BaPdAs (P-6m2); GGA-PBEsol; mean atomic volume 25.3 A^3/atom
tetragonal silver bismuth selenide Ag3BiSe4 (I-42m); r²SCAN+rVV10; mean atomic volume 27.8 A^3/atom
monoclinic Sn4Si9C (Cm), -1.6% uniaxial strain along [001]; HISS+SOC; mean atomic volume 21.1 A^3/atom
tetragonal uranium cobalt carbide UCoC2 (P4/nmm); r²SCAN; mean atomic volume 11.0 A^3/atom
K2LaCeS4 (P2/m); r²SCAN+rVV10; mean atomic volume 28.3 A^3/atom
orthorhombic magnesium hafnium nitride MgHf2N3 (Immm); r²SCAN; mean atomic volume 11.2 A^3/atom
rhombohedral CdAt2 (R-3m); r²SCAN+rVV10; mean atomic volume 38.7 A^3/atom
Bi3S3O2 (I4/mmm), at 3 GPa; HSE06+D3; mean atomic volume 19.6 A^3/atom; vs measured: Bi3S3O2 (I4/mmm) at ambient pressure: volume = 20.31 Å³/atom (diffraction)